Computed values

Compound; Space group; System; Functional; Remark; Result; expt.
Y₂MnGa₁₀; I4/mmm; -; r2SCAN; -; "Y 4d partial density of states at the Fermi level per eV per Y atom 0.35; Mn 3d partial density of states at the Fermi level per eV per Mn atom 0.41; Ga 4s partial density of states at the Fermi level per eV per Ga atom 0.048; Ga 4p partial density of states at the Fermi level per eV per Ga atom 0.17"; -
Nb₂GaP; R3̄m; in the Zr₂GaP lattice; r2SCAN; without LO-TO splitting; ω_max(Γ) 352 cm^-1; -
Cu₂CdSiSeS₃; Cm; -; perturbation theory (r2SCAN); -; high-frequency dielectric constant used as input to AMSET 7.2; -
Mg8Al3; P-1; -; r2SCAN; -; Al 3p partial density of states at the Fermi level per eV per Al atom 0.49; -
Fe₂Co₃Al; P3̄m1; -; r2SCAN; -; bulk modulus K 203 GPa; -
La₂RuCu; Fm3̄m; -; r2SCAN; -; "reflectivity for light of wavelength 450 nm 48 %; reflectivity for light of wavelength 550 nm 57 %; reflectivity for light of wavelength 633 nm 57 %; reflectivity for light of wavelength 650 nm 57 %"; -
Ni6Rh5Cu; Cmmm; -; r2SCAN with spin–orbit coupling; -; m_orb(Cu) for M ∥ a 0.005 Bohr magnetons; -
InGaAs2; I-42d; -; r2SCAN+rVV10 with HSE06 band edges; -; n-type doping limit below the CBM -0.78 eV; -
CaMg₂Bi₂(0001) surface; P3̄m1; top layer Mg, then Bi, from the bulk band edges; HSE06; -; surface electron affinity 2.6 eV; -
CrPd₉Al₂; P4/mmm; -; r2SCAN; -; "11 component of the elastic stiffness tensor in Voigt notation 213 GPa; 12 component of the elastic stiffness tensor in Voigt notation 155 GPa; 13 component of the elastic stiffness tensor in Voigt notation 159 GPa; 33 component of the elastic stiffness tensor in Voigt notation 214 GPa; 44 component of the elastic stiffness tensor in Voigt notation 89.0 GPa; 66 component of the elastic stiffness tensor in Voigt notation 89.1 GPa"; -
iron arsenide sulfide (FeAsS); P2₁/c; F replacing S; r2SCAN with HSE06 band edges; -; spectral width of the emission at T = 300 K (e⁻ capture, initial q = +1) 0.25 eV; -
Ag₄TiNb₃O₁₂; R3c; -; r2SCAN; the magnetic order is undecided; net spin moment 0.1 Bohr magnetons per atom; -
HfZrCu₂Ga₂; Pmc2₁; -; r2SCAN; -; formation energy from the elements -0.5 eV per atom; -
Ni₁₄ZnAl; Amm2; -; r2SCAN with spin–orbit coupling; -; "magneto-crystalline anisotropy energy density K_MCA 0.22 MJ/m³; magnetic hardness parameter √(K/(μ₀M_s²)) 0.94; theoretical (BH)_max 62 kJ/m³; net spin magnetization 0.56 T"; -
BaSiP₂; I4̄2d; -; r2SCAN+rVV10; -; "effective mass of conduction electrons within the a–b plane 0.40 m_0; m_e* along c 0.71 m_0"; -
Sr2Zn2Sb2O; P63/mmc; neutral Sr vacancy (3-fold site), 42-atom cell; r2SCAN; doubtful: the moment doesn't fit the electron count, so bands are partly filled on this k-mesh; "net spin magnetization integrated over the cell 0.851 Bohr magnetons; max. atomic spin moment m_s 0.048 Bohr magnetons"; -
Bi₂Se₂S; R3m; antisite Se on the S sublattice, defect formation energy minimized over growth conditions; r2SCAN+rVV10 with HSE06 band edges; "further charges may be stable; Its formation energy is below zero at every Fermi level, so either the crystal takes up this defect in bulk, or a competing phase that would limit it isn't listed"; "defect formation energy of the +4 charge state for E_F at the valence band edge -0.23 eV; defect formation energy of the +3 charge state for E_F at the valence band edge 0.30 eV; defect formation energy of the +2 charge state for E_F at the valence band edge 0.23 eV; defect formation energy of the 0 charge state for E_F at the valence band edge -0.11 eV"; -
Cd₂BeTe₃; Cmc2₁; -; HSE06; -; net spin moment 0.0 Bohr magnetons per atom; -
C₉H₁₂Cl₂CuN₄; P1̄; -; r2SCAN+rVV10; -; "absolute difference between majority- and minority-spin VBM energies 0.28 eV; opposite-spin CBM relative to the overall CBM 1.88 eV"; -
Rb₃Ag₂SnCl₉; P3̄m1; -; r2SCAN+rVV10; -; "average net Bader charge per Rb atom 0.89 e; average net Bader charge per Ag atom 0.66 e; average net Bader charge per Sn atom 2.02 e; average net Bader charge per Cl atom -0.67 e"; -
InTaF₈; P3̄; -; r2SCAN+rVV10; -; net spin moment 0.0 Bohr magnetons per atom; -
Rb2Pt3S4; Fmmm; holes; HSE06 with spin–orbit coupling; -; "S at carrier concentration 1e+18 cm⁻³ and T = 600 K 624 μV K⁻¹; S at carrier concentration 1e+19 cm⁻³ and T = 600 K 426 μV K⁻¹; S at carrier concentration 1e+20 cm⁻³ and T = 600 K 240 μV K⁻¹; S at carrier concentration 1e+21 cm⁻³ and T = 600 K 101 μV K⁻¹"; -
Y₂CuAl₃; P6₃/mmc; -; r2SCAN; -; "ε_2^inter(3 eV) 12; ε_2^inter(5 eV) 9.4"; -
BaCoGa₆(100) surface; P4/mmm; -; r2SCAN; -; surface energy γ 0.8 J m⁻²; -
MgNbB4; P6/mmm; -; r2SCAN; -; "absolute value of eQV_zz/h at the niobium nucleus 27.9 MHz; maximum niobium nuclear quadrupole resonance (NQR) frequency 4.66 MHz; boron electric field gradient (V_zz) 0.72 ×10²¹ V/m²; asymmetry parameter of the electric field gradient at B 0.00; absolute value of eQV_zz/h at the boron nucleus 0.707 MHz; maximum boron nuclear quadrupole resonance (NQR) frequency 0.353 MHz"; -
Sr₃Zn₄Si₄; Immm; -; r2SCAN; -; "nearest-neighbour Si–Si distance 2.40 Å; minimum Zn–Si interatomic distance 2.43 Å; minimum Sr–Zn interatomic distance 3.26 Å; minimum Sr–Si interatomic distance 3.28 Å"; -
TiRh₇; Fm3̄m; -; r2SCAN; -; formation energy from the elements -0.4 eV per atom; -
C₁₂H₁₀BiCl₃N₂; P1̄; -; r2SCAN+rVV10 shifted to the HSE06 gap; -; "direct-transition absorption onset at α = 1 × 10⁴ cm⁻¹ 3.18 eV; calculated energy difference ΔE (absorption onset minus band gap) 0.05 eV; direct-transition absorption onset at α = 10 × 10⁴ cm⁻¹ 3.19 eV; α at 589 nm (direct transitions only) 0.00 per μm; photovoltaic efficiency limit of a 0.5 μm film from direct optical transitions 2.9 %"; -
ZrNb₂Co; P2₁/m; -; r2SCAN; -; "ε_2^inter(0.5 eV) 85; ε_2^inter(0.75 eV) 57; ε_2^inter(1 eV) 60; ε_2^inter(1.25 eV) 46; ε_2^inter(1.5 eV) 41; ε_2^inter(2 eV) 32"; -
BaPdAuGaSn; P4/nmm; -; r2SCAN; -; "colour parameter L* 83; a* coordinate in CIELAB color space -3; b* 9; C*_ab 10"; -
Mg₂CoGe; P6₃/mmc; -; r2SCAN; -; ρ × λ (worst axis) 461 ×10⁻¹⁶ Ω m²; -
matlockite-type BaFI; -; -; PBEsol; -; V/N 28 Å^3/atom; volume = 28.74 Å³/atom (diffraction)